Simulation summary

1. Zr2Ta3Fe in P6_3/mmc: DFT-r2SCAN states at the Fermi level per eV per atom of its element (Zr 4d) 0.54, states at the Fermi level per eV per atom of its element (Ta 5d) 0.72, states at the Fermi level per eV per atom of its element (Fe 3d) 0.44
2. AlMn in P4/mmm: DFT-PBEsol (remark: not the ground state) density 5.474 g/cm³, mean distance to the nearest neighbour 2.538 Å, lattice constant a 2.788 Å, lattice constant c 3.196 Å, mean distance from the Al site to its 12 nearest neighbours 2.621 Å [measured: a = 2.773, c = 3.608 Å (powder, synchrotron X-ray diffraction); AlMn (τ (L1_0), P4/mmm): density = 5.2 g/cm³]
3. matlockite-type bismuth oxybromide: DFT-r2SCAN formation energy -1.2 eV/atom [measured: formation enthalpy = -297 kJ/mol]
4. ZrCoP in Pnma: HSE06 + spin-orbit coupling undoped Seebeck coefficient (a, 300 K) 29 μV/K, undoped Seebeck coefficient (a, 600 K) 46 μV/K, undoped Seebeck coefficient (a, 900 K) 36 μV/K, undoped Seebeck coefficient (b, 300 K) -20 μV/K, undoped Seebeck coefficient (b, 600 K) -28 μV/K, undoped Seebeck coefficient (b, 900 K) -32 μV/K
5. NaGaIn2Cl6 in R-3: rev-vdW-DF2 (remark: doubtful) hole mass (harmonic mean over directions) 1.298 m_e
6. W3Mo4 in I4/mmm, (217) slab: DFT-r2SCAN work function 4.1 eV
7. Ba4BiAs3O10 in P1: DFT-PBEsol volume 17 Å³/atom
8. film of RuAl(111) (Pm-3m) on SnS2(0001) (P-3m1): r2SCAN+rVV10 shortest distance across 2.13 Å, interface dipole -0.455 eV
9. WRh2Zn in I4/mmm: DFT-r2SCAN magnetic moment 0.0 μB/atom
10. tricalcium uranate in R-3: DFT-r2SCAN electron Frohlich coupling 11.5, hole Frohlich coupling 4.82, hole polaron binding 363 meV, hole polaron mass 15 m_e, mean longitudinal polar phonon 70 meV
11. YCu6O8 in Fm-3m: DFT-HSE06 sizes of the largest moments within atomic spheres (Cu) 0.70 μB, sizes of the largest moments within atomic spheres (O) 0.18 μB
12. Y2Zn3 in Fdd2: DFT-r2SCAN field gradient Vzz (Y) 2.18 ×10²¹ V/m², field gradient's asymmetry (Y) 0.75
13. Cu12Mo3O16(SO4)5 in Pm: r2SCAN+U density 4.40 g/cm³, energy above competing phases 10 meV/atom
14. Zr4RhGa in I422, neutral interstitial O (O(i)), supercell size: 24 atoms, reference: pure elements: rev-vdW-DF2 (remark: doubtful: it includes the strain energy of another functional's geometry) formation energy -4.8 eV
15. CdSiF6 in R-3: r2SCAN+D3(BJ)-ATM lowest optical phonon at the zone centre (negative if imaginary) 129.3 cm⁻¹, mean electronic relative permittivity 2.134, long-wavelength refractive index (mean over directions) 1.461, birefringence (extraordinary less ordinary index) 0.009
16. C3H8NO6PZn in P21/c: r2SCAN+rVV10 shifted to the HSE06 gap refractive index at long wavelengths 1.59, electronic permittivity 2.53, refractive index at 589 nm 1.60, birefringence at long wavelengths 0.036, birefringence at 589 nm 0.039, Abbe number 71